Simulation summary

## LaAu₅In (I-4m2)
r2SCAN meta-GGA results
energy above the convex hull: 0.0 meV/atom
E_coh: 3.92 eV/atom
total DOS at the Fermi energy: 0.44 per eV per atom
band value of the electronic specific heat coefficient: 7.35 mJ/(mol K²)
density: 14.28 g/cm3
ΔE_f with SOC: -0.578 eV/atom

## ordered Rb₁.₅Li₀.₅CuBr₄ (P-3m1)
r2SCAN+rVV10 results
energy above the convex hull: 65 meV/atom
E_coh: 2.96 eV/atom
total DOS at the Fermi energy: 0.43 per eV per atom
band value of the electronic specific heat coefficient: 7.14 mJ/(mol K²)
density: 3.96 g/cm3

## NbCo₃ (P6₃/mmc)
r2SCAN meta-GGA results
energy above the convex hull: 40 meV/atom
E_coh: 5.18 eV/atom
total DOS at the Fermi energy: 0.63 per eV per atom
band value of the electronic specific heat coefficient: 5.92 mJ/(mol K²)
density: 9.28 g/cm3

## Ni2RhTe4 (P-1)
r2SCAN meta-GGA results
energy above the convex hull: 25 meV/atom
E_coh: 3.70 eV/atom
total DOS at the Fermi energy: 0.45 per eV per atom
band value of the electronic specific heat coefficient: 7.42 mJ/(mol K²)
density: 8.01 g/cm3
ΔE_f with SOC: -0.285 eV/atom

## ZnSi₂P₃ (Imm2)
r2SCAN meta-GGA results
energy above the convex hull: 106 meV/atom
E_coh: 3.72 eV/atom
total DOS at the Fermi energy: 0.17 per eV per atom
band value of the electronic specific heat coefficient: 2.46 mJ/(mol K²)
density: 3.17 g/cm3

## MgTa₂Pd₉ (I4/mmm)
r2SCAN meta-GGA results
energy above the convex hull: 51 meV/atom
E_coh: 5.03 eV/atom
total DOS at the Fermi energy: 0.25 per eV per atom
band value of the electronic specific heat coefficient: 7.0 mJ/(mol K²)
density: 12.17 g/cm3
ΔE_f with SOC: -0.481 eV/atom

## Sc2ZrNiCu2In3 (Amm2)
r2SCAN meta-GGA results
energy above the convex hull: 17 meV/atom
E_coh: 4.15 eV/atom
total DOS at the Fermi energy: 0.49 per eV per atom
band value of the electronic specific heat coefficient: 10.44 mJ/(mol K²)
density: 7.24 g/cm3

## Ca₈Pd₃Ag₂ (Cmmm)
r2SCAN meta-GGA results
energy above the convex hull: 82 meV/atom
E_coh: 3.06 eV/atom
total DOS at the Fermi energy: 0.43 per eV per atom
band value of the electronic specific heat coefficient: 13.3 mJ/(mol K²)
density: 3.86 g/cm3

## Hf₂MnFe₃ (P6₃/mmc)
r2SCAN meta-GGA results
energy above the convex hull: 34 meV/atom
E_coh: 5.20 eV/atom
total DOS at the Fermi energy: 0.39 per eV per atom
band value of the electronic specific heat coefficient: 5.52 mJ/(mol K²)
density: 10.94 g/cm3
ΔE_f with SOC: -0.210 eV/atom

## RbReCl₆ (R-3)
r2SCAN+rVV10 results
energy above the convex hull: 9 meV/atom
E_coh: 3.37 eV/atom
total DOS at the Fermi energy: 0.42 per eV per atom
band value of the electronic specific heat coefficient: 7.92 mJ/(mol K²)
density: 3.93 g/cm3
ΔE_f with SOC: -1.284 eV/atom

## NbNi₄Al₅ (P4/mmm)
r2SCAN meta-GGA results
energy above the convex hull: 25 meV/atom
E_coh: 4.92 eV/atom
total DOS at the Fermi energy: 0.37 per eV per atom
band value of the electronic specific heat coefficient: 8.6 mJ/(mol K²)
density: 6.05 g/cm3

## Mn2CoB2 (P4/mbm)
r2SCAN meta-GGA results
energy above the convex hull: 9 meV/atom
E_coh: 5.12 eV/atom
total DOS at the Fermi energy: 0.34 per eV per atom
band value of the electronic specific heat coefficient: 4.00 mJ/(mol K²)
density: 6.97 g/cm3

## Y₃Al₃Si₂ (Cmcm)
r2SCAN meta-GGA results
energy above the convex hull: 81 meV/atom
E_coh: 4.68 eV/atom
total DOS at the Fermi energy: 0.40 per eV per atom
band value of the electronic specific heat coefficient: 7.60 mJ/(mol K²)
density: 3.89 g/cm3

## Sr₂Rh₁₂P₇ (P-3)
r2SCAN meta-GGA results
energy above the convex hull: 32 meV/atom
E_coh: 5.31 eV/atom
total DOS at the Fermi energy: 0.62 per eV per atom
band value of the electronic specific heat coefficient: 30.7 mJ/(mol K²)
density: 8.73 g/cm3

## LaY2In3 (P4/mmm)
r2SCAN meta-GGA results
energy above the convex hull: 15 meV/atom
E_coh: 3.85 eV/atom
total DOS at the Fermi energy: 0.49 per eV per atom
band value of the electronic specific heat coefficient: 7.02 mJ/(mol K²)
density: 6.56 g/cm3

## Ta₆MnFe₅ (Immm)
r2SCAN meta-GGA results
energy above the convex hull: 48 meV/atom
E_coh: 6.24 eV/atom
total DOS at the Fermi energy: 0.67 per eV per atom
band value of the electronic specific heat coefficient: 19.0 mJ/(mol K²)
density: 13.74 g/cm3
ΔE_f with SOC: -0.063 eV/atom

## Cs₃ThU₃Se₈ (R-3m)
r2SCAN+rVV10 results
energy above the convex hull: 16 meV/atom
E_coh: 4.92 eV/atom
total DOS at the Fermi energy: 0.04 per eV per atom
band value of the electronic specific heat coefficient: 1.5 mJ/(mol K²)
density: 6.09 g/cm3
ΔE_f with SOC: -1.680 eV/atom

## Hf₂Pd₂Al (P4/mbm)
r2SCAN meta-GGA results
energy above the convex hull: 64 meV/atom
E_coh: 5.57 eV/atom
total DOS at the Fermi energy: 0.52 per eV per atom
band value of the electronic specific heat coefficient: 6.10 mJ/(mol K²)
density: 10.92 g/cm3
ΔE_f with SOC: -0.670 eV/atom

## PdIrO₄ (I4₁md)
r2SCAN meta-GGA results
energy above the convex hull: 16 meV/atom
E_coh: 4.47 eV/atom
total DOS at the Fermi energy: 0.50 per eV per atom
band value of the electronic specific heat coefficient: 7.02 mJ/(mol K²)
density: 9.34 g/cm3
ΔE_f with SOC: -0.722 eV/atom

## Ba₂GaSi (Amm2)
r2SCAN meta-GGA results
energy above the convex hull: 21 meV/atom
E_coh: 3.39 eV/atom
total DOS at the Fermi energy: 0.49 per eV per atom
band value of the electronic specific heat coefficient: 4.60 mJ/(mol K²)
density: 4.59 g/cm3

## WPt₅Zn₄ (P4/mmm)
r2SCAN meta-GGA results
energy above the convex hull: 18 meV/atom
E_coh: 4.77 eV/atom
total DOS at the Fermi energy: 0.28 per eV per atom
band value of the electronic specific heat coefficient: 6.5 mJ/(mol K²)
density: 16.39 g/cm3
ΔE_f with SOC: -0.511 eV/atom

## Ta2MoCr (P4/mmm)
r2SCAN meta-GGA results
energy above the convex hull: 85 meV/atom
E_coh: 6.29 eV/atom
total DOS at the Fermi energy: 0.87 per eV per atom
band value of the electronic specific heat coefficient: 8.20 mJ/(mol K²)
density: 13.41 g/cm3
ΔE_f with SOC: -0.044 eV/atom

## Ag₆Cu₃F₁₄ (P1)
r2SCAN+U results
energy above the convex hull: 47 meV/atom
total DOS at the Fermi energy: 0.30 per eV per atom
band value of the electronic specific heat coefficient: 16.3 mJ/(mol K²)
density: 5.86 g/cm3

## VNiPt₂ (Pmmn)
r2SCAN meta-GGA results
energy above the convex hull: 0.0 meV/atom
E_coh: 5.67 eV/atom
total DOS at the Fermi energy: 0.63 per eV per atom
band value of the electronic specific heat coefficient: 5.92 mJ/(mol K²)
density: 15.5 g/cm3
ΔE_f with SOC: -0.492 eV/atom

## Ti₅TaPt₂ (P-4m2)
r2SCAN meta-GGA results
energy above the convex hull: 0.0 meV/atom
E_coh: 6.01 eV/atom
total DOS at the Fermi energy: 0.72 per eV per atom
band value of the electronic specific heat coefficient: 13.52 mJ/(mol K²)
density: 10.44 g/cm3
ΔE_f with SOC: -0.680 eV/atom

## ZrMnCoSi₂ (I-4m2)
r2SCAN meta-GGA results
energy above the convex hull: 41 meV/atom
E_coh: 5.24 eV/atom
total DOS at the Fermi energy: 0.34 per eV per atom
band value of the electronic specific heat coefficient: 4.00 mJ/(mol K²)
density: 6.04 g/cm3

## AgCuPd₂F₈ (P-1)
r2SCAN meta-GGA results
energy above the convex hull: 63 meV/atom
E_coh: 3.30 eV/atom
total DOS at the Fermi energy: 0.34 per eV per atom
band value of the electronic specific heat coefficient: 9.6 mJ/(mol K²)
density: 5.59 g/cm3

## ZrGe (Fm-3m)
r2SCAN meta-GGA results
energy above the convex hull: 20 meV/atom
E_coh: 5.64 eV/atom
total DOS at the Fermi energy: 0.20 per eV per atom
band value of the electronic specific heat coefficient: 0.94 mJ/(mol K²)
density: 6.65 g/cm3

## NaCl-type erbium bismuthide (ErBi)
r2SCAN+rVV10 results
remark: 4f levels left out
energy above the convex hull: 0.0 meV/atom
total DOS at the Fermi energy: 0.12 per eV per atom
band value of the electronic specific heat coefficient: 0.54 mJ/(mol K²)
density: 10.4 g/cm3
ΔE_f with SOC: -1.050 eV/atom
experiment: formation enthalpy = -180 kJ/mol (powder, 300 K, direct isoperibolic reaction calorimetry)

## MgSnBi₂ (I-42d)
r2SCAN+rVV10 results
energy above the convex hull: 99 meV/atom
E_coh: 2.62 eV/atom
total DOS at the Fermi energy: 0.002 per eV per atom
band value of the electronic specific heat coefficient: 0.024 mJ/(mol K²)
density: 6.27 g/cm3
ΔE_f with SOC: -0.028 eV/atom

## Ti10O13 (C2/m)
r2SCAN+U results
energy above the convex hull: 40 meV/atom
total DOS at the Fermi energy: 0.09 per eV per atom
band value of the electronic specific heat coefficient: 4.8 mJ/(mol K²)
density: 4.73 g/cm3

## La₂BiS (R-3m)
r2SCAN+rVV10 results
energy above the convex hull: 68 meV/atom
E_coh: 5.34 eV/atom
total DOS at the Fermi energy: 0.51 per eV per atom
band value of the electronic specific heat coefficient: 4.80 mJ/(mol K²)
density: 7.06 g/cm3
ΔE_f with SOC: -1.813 eV/atom